DFT results

Task: estimate the DFT-r2SCAN result for CaCu8In3 (space group R3m).
Answer: energy above the convex hull 60 meV per atom, atomization energy per atom 3.47 eV atom⁻¹, Fermi-level density of states 0.47 per eV per atom, bare Sommerfeld coefficient 13.2 mJ/(mol K²) and D_calc 8.19 g/cm^3

Q: What does DFT-r2SCAN give for Zr5Pb3O (space group P6_3/mcm)?
A: The phonon entropy at 50 K is 40.5 J/(mol K), the phonon entropy at 100 K is 122.4 J/(mol K), the phonon entropy at 200 K is 248.4 J/(mol K), the phonon entropy at 298 K is 332.1 J/(mol K), the phonon entropy at 600 K is 485.1 J/(mol K) and the phonon entropy at 1000 K is 598.5 J/(mol K).

Task: estimate the DFT-r2SCAN result for BaIr (space group P63/mmc).
Answer: energy above the convex hull 7 meV per atom, atomization energy per atom 4.89 eV atom⁻¹, Fermi-level density of states 0.42 per eV per atom, bare Sommerfeld coefficient 1.96 mJ/(mol K²), D_calc 9.03 g/cm^3 and ΔHf (incl. SOC) -0.291 eV atom⁻¹

Task: estimate the DFT-r2SCAN result for BaPd9Ge2 (space group I4_1/amd).
Answer: energy above the convex hull 0.0 meV per atom, atomization energy per atom 4.36 eV atom⁻¹, Fermi-level density of states 0.35 per eV per atom, bare Sommerfeld coefficient 9.8 mJ/(mol K²) and D_calc 10.06 g/cm^3

Q: What does DFT-r2SCAN give for B2 WMo (space group Pm-3m)?
A: The Cv (T = 50 K) is 9.8 J/(mol K), the Cv (T = 100 K) is 29.0 J/(mol K), the Cv (T = 200 K) is 43.0 J/(mol K), the Cv (T = 298 K) is 46.6 J/(mol K), the Cv (T = 600 K) is 49.0 J/(mol K) and the Cv (T = 1000 K) is 49.6 J/(mol K).

Task: estimate the DFT-r2SCAN result for MgAgSn (space group F-43m).
Answer: energy above the convex hull 0.0 meV per atom, atomization energy per atom 2.77 eV atom⁻¹, Fermi-level density of states 0.34 per eV per atom, bare Sommerfeld coefficient 2.43 mJ/(mol K²), D_calc 6.13 g/cm^3 and ΔHf (incl. SOC) -0.155 eV atom⁻¹

Task: estimate the DFT-r2SCAN result for ScPd6Ga (space group Cmmm).
Answer: energy above the convex hull 21 meV per atom, atomization energy per atom 4.60 eV atom⁻¹, Fermi-level density of states 0.46 per eV per atom, bare Sommerfeld coefficient 8.72 mJ/(mol K²) and D_calc 10.29 g/cm^3

Q: What does DFT-r2SCAN give for LaIrZn2 (space group Cmcm)?
A: The energy above the convex hull is 18 meV per atom, the atomization energy per atom is 4.05 eV atom⁻¹, the Fermi-level density of states is 0.52 per eV per atom, the bare Sommerfeld coefficient is 4.92 mJ/(mol K²), the D_calc is 9.68 g/cm^3 and the ΔHf (incl. SOC) is -0.540 eV atom⁻¹.

Task: estimate the r2SCAN+rVV10 result for BaAl2Se2S2 (space group Cccm).
Answer: phonon entropy at 50 K 29.4 J/(mol K), phonon entropy at 100 K 79.1 J/(mol K), phonon entropy at 200 K 161.0 J/(mol K), phonon entropy at 298 K 220.5 J/(mol K), phonon entropy at 600 K 334.6 J/(mol K) and phonon entropy at 1000 K 422.1 J/(mol K)

Q: What does DFT-r2SCAN give for NiAuZn4 (space group C2/m)?
A: The energy above the convex hull is 49 meV per atom, the atomization energy per atom is 2.49 eV atom⁻¹, the Fermi-level density of states is 0.32 per eV per atom, the bare Sommerfeld coefficient is 4.56 mJ/(mol K²), the D_calc is 10.44 g/cm^3 and the ΔHf (incl. SOC) is -0.172 eV atom⁻¹.

Q: What does DFT-r2SCAN give for CuMnTeS (space group R3m)?
A: The energy above the convex hull is 77 meV per atom, the atomization energy per atom is 3.62 eV atom⁻¹, the Fermi-level density of states is 0.49 per eV per atom, the bare Sommerfeld coefficient is 4.60 mJ/(mol K²), the D_calc is 4.99 g/cm^3 and the ΔHf (incl. SOC) is -0.527 eV atom⁻¹.

Q: What does DFT-PBEsol give for scheelite-type YVO4 (space group I4_1/a)?
A: The lowest optical-branch frequency at the BZ center (negative for an imaginary mode) is 148.7 cm^-1, the direction-averaged CLTE at 300 K is 6.511 ppm/K, the Grüneisen γ(300 K) is 1.127, the constant-pressure heat capacity (Cp) at 300 K is 112.26 J/(mol K) and the S(298.15 K) is 109.38 J/(mol K).
As measured, YVO4 (I41/amd) has a linear thermal expansion coefficient of 7.3 10⁻⁶/K and a heat capacity of 104 J/(mol K) (single crystal, 300 K).

Task: estimate the DFT-r2SCAN result for Ca3AuGe3 (space group C2/m).
Answer: energy above the convex hull 0.0 meV per atom, atomization energy per atom 3.82 eV atom⁻¹, Fermi-level density of states 0.23 per eV per atom, bare Sommerfeld coefficient 3.71 mJ/(mol K²), D_calc 5.47 g/cm^3 and ΔHf (incl. SOC) -0.780 eV atom⁻¹

Task: estimate the r2SCAN+rVV10 result for cubic Cs2AgBiCl6.
Answer: phonon entropy at 50 K 119 J/(mol K), phonon entropy at 100 K 242 J/(mol K), phonon entropy at 200 K 396 J/(mol K), phonon entropy at 298 K 491 J/(mol K), phonon entropy at 600 K 663 J/(mol K) and phonon entropy at 1000 K 790 J/(mol K)

Task: estimate the r2SCAN, quasi-harmonic to first order, at constant pressure, with the electrons' part, if any result for Fe3GaGe2 (space group P6/mmm).
Answer: r2SCAN isobaric heat capacity at 300 K 141.6 J/(mol K)

Task: estimate the PBEsol+DMFT result for YFeB (space group P4/nmm).
Answer: γ 12.306 mJ/(mol K²)

Task: estimate the DFT-r2SCAN result for V2Pd2C (space group R-3m).
Answer: energy above the convex hull 33 meV per atom, atomization energy per atom 5.45 eV atom⁻¹, Fermi-level density of states 1.02 per eV per atom, bare Sommerfeld coefficient 11.95 mJ/(mol K²) and D_calc 8.78 g/cm^3

Task: estimate the r2SCAN+rVV10 result for Tl2InSe3 (space group C2/c).
Answer: energy above the convex hull 65 meV per atom, atomization energy per atom 3.08 eV atom⁻¹, Fermi-level density of states 0.31 per eV per atom, bare Sommerfeld coefficient 4.44 mJ/(mol K²), D_calc 7.72 g/cm^3 and ΔHf (incl. SOC) -0.466 eV atom⁻¹

Task: estimate the DFT-r2SCAN result for NbIr7 (space group Fm-3m).
Answer: energy above the convex hull 43 meV per atom, atomization energy per atom 7.34 eV atom⁻¹, Fermi-level density of states 0.77 per eV per atom, bare Sommerfeld coefficient 14.40 mJ/(mol K²), D_calc 20.56 g/cm^3 and ΔHf (incl. SOC) -0.297 eV atom⁻¹

Task: estimate the DFT-r2SCAN result for Ti2AlC MAX phase (space group P6_3/mmc).
Answer: heat capacity per unit mass at 300 K 0.590 J/(g K) and electronic specific heat Cel 0.8 J/(mol K)

Task: estimate the PBEsol+DMFT result for CoPdAs (space group F-43m).
Answer: γ 9.573 mJ/(mol K²)

Q: What does DFT-r2SCAN give for HfFeAl2 (space group P2_1/m)?
A: The energy above the convex hull is 87 meV per atom, the atomization energy per atom is 4.89 eV atom⁻¹, the Fermi-level density of states is 0.35 per eV per atom, the bare Sommerfeld coefficient is 3.32 mJ/(mol K²), the D_calc is 7.55 g/cm^3 and the ΔHf (incl. SOC) is -0.338 eV atom⁻¹.

Task: estimate the DFT-r2SCAN result for Mg6RhCu5 (space group Cmmm).
Answer: energy above the convex hull 63 meV per atom, atomization energy per atom 3.07 eV atom⁻¹, Fermi-level density of states 0.34 per eV per atom, bare Sommerfeld coefficient 9.5 mJ/(mol K²) and D_calc 5.19 g/cm^3

Task: estimate the PBEsol+DMFT result for 1T-NbSe2.
Answer: γ 4.731 mJ/(mol K²)
In the lab, NbSe2 (P63/mmc) shows a Sommerfeld coefficient of 19.08 mJ/(mol K²) (from 0.6 to 10 K, by relaxation calorimetry, on a single crystal).

Task: estimate the DFT-PBEsol result for δ′-NbN.
Answer: lowest optical-branch frequency at the BZ center (negative for an imaginary mode) 175.9 cm^-1, direction-averaged CLTE at 300 K 4.724 ppm/K, CTE perpendicular to c at 300 K 6.186 ppm/K, linear thermal expansion coefficient parallel to the c axis at 300 K 1.800 ppm/K, Grüneisen γ(300 K) 1.652 and constant-pressure heat capacity (Cp) at 300 K 37.18 J/(mol K)
When NbN (cubic, Fm-3m) is measured, the linear thermal expansion coefficient is 10.1 10⁻⁶/K (293 to 1273 K). When NbN (fcc, Fm-3m) is measured, the linear thermal expansion coefficient is 10.1 10⁻⁶/K. When NbN (phase not stated) is measured, the linear thermal expansion coefficient is 10.1 10⁻⁶/K (293 to 543 K) and the heat capacity is 10.3 cal/(mol K) (298 K).

Task: estimate the DFT-r2SCAN result for ZrTiGa (space group P4/nmm).
Answer: energy above the convex hull 0.0 meV per atom, atomization energy per atom 4.94 eV atom⁻¹, Fermi-level density of states 0.66 per eV per atom, bare Sommerfeld coefficient 4.65 mJ/(mol K²) and D_calc 6.18 g/cm^3

Q: What does DFT-r2SCAN give for Ir5PdAl6 (space group Cmmm)?
A: The energy above the convex hull is 32 meV per atom, the atomization energy per atom is 6.09 eV atom⁻¹, the Fermi-level density of states is 0.29 per eV per atom, the bare Sommerfeld coefficient is 8.3 mJ/(mol K²), the D_calc is 12.55 g/cm^3 and the ΔHf (incl. SOC) is -0.962 eV atom⁻¹.

Q: What does DFT-r2SCAN give for LiAcPt2Ge2 (space group P-3m1)?
A: The energy above the convex hull is 9 meV per atom, the atomization energy per atom is 4.96 eV atom⁻¹, the Fermi-level density of states is 0.55 per eV per atom, the bare Sommerfeld coefficient is 7.68 mJ/(mol K²), the D_calc is 10.78 g/cm^3 and the ΔHf (incl. SOC) is -0.907 eV atom⁻¹.

Task: estimate the PBEsol+DMFT result for the (010) surface plane of TaFeGe (space group Pnma) (3.8 Å thick film).
Answer: γ 12.657 mJ/(mol K²)

Q: What does r2SCAN+rVV10 give for LiBa2NpS6 (space group C2/m)?
A: The energy above the convex hull is 145 meV per atom, the atomization energy per atom is 4.64 eV atom⁻¹, the Fermi-level density of states is 0.43 per eV per atom, the bare Sommerfeld coefficient is 10.2 mJ/(mol K²), the D_calc is 4.85 g/cm^3 and the ΔHf (incl. SOC) is -1.710 eV atom⁻¹.

Task: estimate the r2SCAN+rVV10 result for non-crystalline Zr0.58Pb0.37Ba0.05O1.58 (remark: a learned potential made the glass).
Answer: vibrational entropy at 300 K 2.98 k_B per atom and zero-point energy 57.2 meV per atom

Task: estimate the DFT-r2SCAN result for YAuAl4Si2 (space group R-3m).
Answer: energy above the convex hull 0.0 meV per atom, atomization energy per atom 4.36 eV atom⁻¹, Fermi-level density of states 0.20 per eV per atom, bare Sommerfeld coefficient 3.68 mJ/(mol K²), D_calc 4.82 g/cm^3 and ΔHf (incl. SOC) -0.471 eV atom⁻¹